First-principles data

PET-MAD-S 1.6 (machine-learned potential) run on hexagonal lanthanum oxide (P-3m1), -1.2% uniaxial strain along [0001] finished: mean phonon thermal conductivity κph at a temperature of 300 K = 3.576 W/m·K, lattice contribution to the thermal conductivity normal to the c axis at 300 K = 3.751 W/m·K, c-axis κ_lat at 300 K = 3.225 W/m·K, average lattice thermal conductivity of the isotopically pure crystal at 300 K = 3.577 W/m·K
PBEsol on HSE06 bands + spin-orbit coupling run on AlSc2N3 (P-3m1) finished: orientation-averaged electron mobility at 300 K = 582.0 cm2/V·s, basal-plane component of the electron mobility tensor at 300 K = 585.4 cm2/V·s, μe,∥c (300 K) = 575.2 cm2/V·s, μp at 300 K (isotropic average) = 386.2 cm2/V·s, hole mobility in the ab plane at 300 K = 253.7 cm2/V·s, hole mobility μh along [001] at 300 K = 651.1 cm2/V·s
HSE06 hybrid DFT run on TaS2I2 (P-1) finished: calculated Eg = 2.23 eV
DFT (PBE) run on rock-salt rubidium bromide (Fm-3m), at 3 GPa (remark: doubtful) finished: linear CTE α_avg (300 K) = 18.70 ppm/K, mean Gruneisen parameter ⟨γ⟩ (300 K) = 1.282 [experiment: RbBr (NaCl structure, Fm-3m) at ambient pressure: Grüneisen parameter 1.42 (from thermal data); RbBr (NaCl type, Fm-3m) at ambient pressure: linear thermal expansion coefficient 38.9 10⁻⁶/K]
r2SCAN meta-GGA run on LuTaOs2 (Fm-3m) finished: crystallographic density Dx = 18.11 g/cc, energy of cohesion = 7.56 eV/atom, N(EF) = 0.11 per eV per atom
DFT (PBEsol) run on LaNi2P2 (I4/mmm) finished: N(E) within ~0.2 eV of EF = 0.365 states/eV per atom, polycrystalline shear modulus in the Voigt-Reuss-Hill approximation = 85.91 GPa, polycrystalline Young's modulus (Hill) = 213.8 GPa, elastic modulus C11 = 270.6 GPa, elastic modulus C12 = 79.44 GPa, elastic modulus C13 = 96.51 GPa
DFT (PBEsol) run on HfTiO4 (P21212), +4.5% shear strain between [100] and [010] finished: average ε∞ = 6.119, n_avg (long-wavelength limit, mean over directions) = 2.474 [experiment: HfTiO4 (orthorhombic, Pbcn): refractive index 2.08 (film, at 550 nm, as deposited, XPS Hf:Ti 0.48:0.52)]
vdW-DF3-opt2 run on LuSeS (P4/nmm) finished: crystallographic density Dx = 7.85 g/cc, signed distance to the hull of all other phases (positive above) = 58 meV/atom, N(EF) = 0.17 per eV per atom
r²SCAN, from the optical spectrum run on Mg2Na3Rb2Sb6 (P4mm) finished: free-carrier plasma frequency ωp = 5.18 eV
r2SCAN meta-GGA run on Mn2Rh4GaSb (P4/mmm) finished: atomic volume = 14.5 Å^3/atom
DFT (PBE) run on Mo6Co7 (R-3m) finished: total magnetic moment per atom = 0.16 Bohr magnetons per atom
r²SCAN+rVV10 run on Be2SbI (I-42d) finished: crystallographic density Dx = 4.66 g/cc, signed distance to the hull of all other phases (positive above) = 214 meV/atom, energy of cohesion = 3.04 eV/atom
r2SCAN meta-GGA run on Be2Mn2CsAs3 (P4mm) finished: atomic volume = 21.2 Å^3/atom
r2SCAN meta-GGA run on Cr3MgNa4O12 (C2/c) finished: heat of formation = -2.11 eV/atom
vdW-DF-cx run on delafossite CuBO2 finished: total magnetic moment per atom = 0.00 Bohr magnetons per atom
PET-OMAD-S (machine-learned potential) run on magnesium oxide (MgO) finished: atomic volume = 9.4 Å^3/atom [experiment: volume 9.34 Å³/atom (diffraction)]
r2SCAN meta-GGA run on ReF4 (I4/mmm) finished: crystallographic density Dx = 7.07 g/cc, energy of cohesion = 4.36 eV/atom [experiment: ReF4 (phase not stated): density 7.49 g/cm³]
DFT (PBEsol) run on AgNaF2 (P4/mmm) finished: incompressibility = 62 GPa
r²SCAN+rVV10 run on wurtzite aluminum antimonide finished: CBM effective mass = 0.30 m₀ [experiment: AlSb (F-43m): electron mass 0.3 m_e (mean value)]
DFT (PBE) run on BaSrFe4Se6 (Amm2), spins ferromagnetic finished: atomic volume = 24.6 Å^3/atom
rVV10 run on PbLuAsI2 (P-6m2) finished: calculated Eg = 0.80 eV
r2SCAN meta-GGA run on ZnNi2V4B4 (Immm) finished: total magnetic moment per atom = 0.00 Bohr magnetons per atom
r2SCAN meta-GGA run on Pt4Mg3Sc (Im-3m) finished: total magnetic moment per atom = 0.00 Bohr magnetons per atom
Tersoff (force field) run on 2H-SiC (P63mc), +0.5% biaxial strain in the (10-10) plane finished: atomic volume = 10.2 Å^3/atom [experiment: unstrained SiC (P63mc): volume 10.34 Å³/atom (diffraction)]